How well do first-principles methods describe Al2SiO5 (Pnnm)?

Grüneisen parameter at 300 K: calculated: a learned potential, quasi-harmonic to first order, on a structure that the potential relaxed and DFT didn't 1.01 | measured: 1.283 (andalusite, 298 K)
Thermal expansion at 300 K: calculated: a learned potential, quasi-harmonic to first order, on a structure that the potential relaxed and DFT didn't 5.1 10⁻⁶/K | measured: 8.7 10⁻⁶/K (andalusite, 298 to 573 K); 8.5 10⁻⁶/K (300 to 1273 K, powder XRD)
Heat capacity at 300 K: calculated: a learned potential, quasi-harmonic to first order, at constant pressure, on a structure that the potential relaxed and DFT didn't 122.4 J/(K mol Al2SiO5) | measured: 121.99 J/(mol K) (heat capacity, andalusite, 298.15 K)
Lattice thermal conductivity at 300 K: calculated: Boltzmann equation in PET-OMAD, on a structure that the potential relaxed and DFT didn't, by the Boltzmann equation in a learned potential 10.78 W/(m K); Boltzmann equation in PET-MAD, on a structure that the potential relaxed and DFT didn't, by the Boltzmann equation in a learned potential 10.54 W/(m K) | measured: 7.57 W/(m K) (thermal conductivity, andalusite, 298 K, natural); 11 W/(m K) (thermal conductivity, andalusite, 273 K); 6.57 W/(m K) (thermal conductivity, polycrystal, 303 K, steady-state); 7.58 W/(m K) (thermal conductivity, andalusite, 293 K)